{"formula": "Cs1 Mg3 P3 Zn1", "sg": "Pmm2", "xc": "r2SCAN meta-GGA", "average volume per atom [A^3/atom]": 24.2}
{"formula": "Na1 S2 Sc1", "sg": "R3m", "xc": "AM05", "average volume per atom [A^3/atom]": 20.1}
{"formula": "Zn2Si", "sg": "Fm-3m", "xc": "WC", "average volume per atom [A^3/atom]": 16.4}
{"formula": "F6 Fr2 Pt1", "sg": "Fm-3m", "xc": "r2SCAN meta-GGA", "average volume per atom [A^3/atom]": 21.6}
{"formula": "F8 Li2 Pu1 Ti1", "sg": "I-4", "xc": "r2SCAN+U", "average volume per atom [A^3/atom]": 11.6}
{"formula": "As2 Ba1 Pt2", "sg": "I4/mmm", "xc": "AM05", "average volume per atom [A^3/atom]": 21.2}
{"formula": "La3 Si4 Sr1", "sg": "Imm2", "xc": "r2SCAN+rVV10", "average volume per atom [A^3/atom]": 26.0}
{"formula": "Mn1 Ni2 O4", "sg": "P-1", "xc": "r2SCAN+U", "average volume per atom [A^3/atom]": 10.2}
{"formula": "Br6 Cs1 Mg1 Sb1", "sg": "P312", "xc": "r2SCAN meta-GGA", "average volume per atom [A^3/atom]": 40.0}
{"formula": "B4 Cr3", "sg": "Immm", "xc": "DFT (PBEsol)", "average volume per atom [A^3/atom]": 7.8, "experimental value": "volume = 8.20 Å³/atom (diffraction)"}
{"formula": "As4 Ga2 Sr3", "sg": "C2/c", "xc": "r2SCANh", "average volume per atom [A^3/atom]": 27.0}
{"formula": "Pd1 Pu2 S4 Tl1", "sg": "Cmcm", "xc": "r2SCAN meta-GGA", "average volume per atom [A^3/atom]": 24.1}